Computed values

Compound	Symmetry	System	expt.	Method	Remark	Result
wurtzite gallium nitride	-	pair made of substitutional arsenic on the nitrogen site and substitutional carbon on the gallium site (As<sub>N</sub>–C<sub>Ga</sub>)	-	DFT-HSE06	As_N–C_Ga(+5) may not be converged; As_N–C_Ga can rearrange into a lower defect	(5+/3+) defect level above the top of the valence band 0.18 eV; (5+/3+) defect level below the bottom of the conduction band 3.01 eV
Ca<sub>2</sub>Pt<sub>5</sub>Ga<sub>4</sub>	#69	-	-	DFT-r2SCAN	-	average Bader charge of Ca 1.48 e; average Bader charge of Pt -1.00 e; average Bader charge of Ga 0.51 e
wurtzite aluminum antimonide	#186	-	AlSb (F-43m): volume = 28.86 Å³/atom (diffraction)	revTPSS	-	volume per atom 29 Å³ per atom
Cs<sub>2</sub>SiOS<sub>2</sub>	#2	-	-	r²SCAN+rVV10	-	electron effective mass 0.45 m0
Fr<sub>2</sub>PSe<sub>5</sub>	#2	-	-	r²SCAN+rVV10	-	convex hull distance ΔE<sub>hull</sub> 1 meV atom⁻¹; density 5.06 g/cm³; heat of formation with spin-orbit effects included -0.751 eV/atom
NaLaCdTeO<sub>6</sub>	#7	-	-	HSEsol	-	computed electronic band gap 4.2 eV
amorphous Y51Zr29Lu12Ti8 oxide	-	-	-	r²SCAN+rVV10	a learned potential made the glass	Cahill minimum lattice thermal conductivity at 300 K 0.99 W/(m K); Cahill-Pohl minimum thermal conductivity at high temperature 1.1 W/(m K); speed of sound (longitudinal) 5.69 km s⁻¹; shear wave velocity 2.94 km s⁻¹
TiCoPtAl	#93	-	-	MACE-MPA-0 (machine-learned potential)	-	lowest zone-centre optic mode frequency (negative when imaginary) 24.07 cm⁻¹
Ag<sub>7</sub>PSe<sub>6</sub>	#198	-	-	DFT-r2SCAN	-	enthalpy of formation -0.2 eV/atom
BaErAgSe3	Cmcm	-	-	r²SCAN+rVV10 shifted to the HSE06 gap	4f levels left out	computed absorption onset relative to the band gap 0.45 eV; direct absorption edge (α = 10 μm⁻¹) 3.63 eV; direct contribution to the absorption coefficient at 589 nm 0.00 per μm; photovoltaic efficiency limit of a 0.5 μm film from direct optical transitions 9.3 %
LaFBr2	P63/mmc	-1.5% uniaxial strain along [11-20]	-	rVV10	-	lowest zone-centre optic mode frequency (negative when imaginary) 20.50 cm⁻¹
W3Ru	Pm-3n	on the lattice of Ta3Ru	-	HSE12s	-	electronic density of states near the Fermi level (within about 0.2 eV) 0.742 states/eV per atom
Ba3As2P	P-62m	-	-	DFT-HSE06	-	high-frequency dielectric constant 6.93; refractive index 2.63; linear birefringence 0.416; R (below E<sub>g</sub>) 0.202; electronic polarizability 33.0 Å³ per formula unit
orthorhombic samarium fluoride	-	at 600 K	-	DFT-r2SCAN	-	median heat-carrier MFP 9.1 nm; median phonon group velocity (heat-carrying modes) 2.7 km s⁻¹; median τ of heat-carrying phonons 3.0 ps
Cd2SiAs4	Pnma	-	-	DFT-r2SCAN	-	hole effective mass in the Fröhlich model 0.44 m0; electron effective mass in the Fröhlich model 0.33 m0
Sc<sub>2</sub>CdSi<sub>2</sub>	#127	-	-	MS0	-	volume per atom 19 Å³ per atom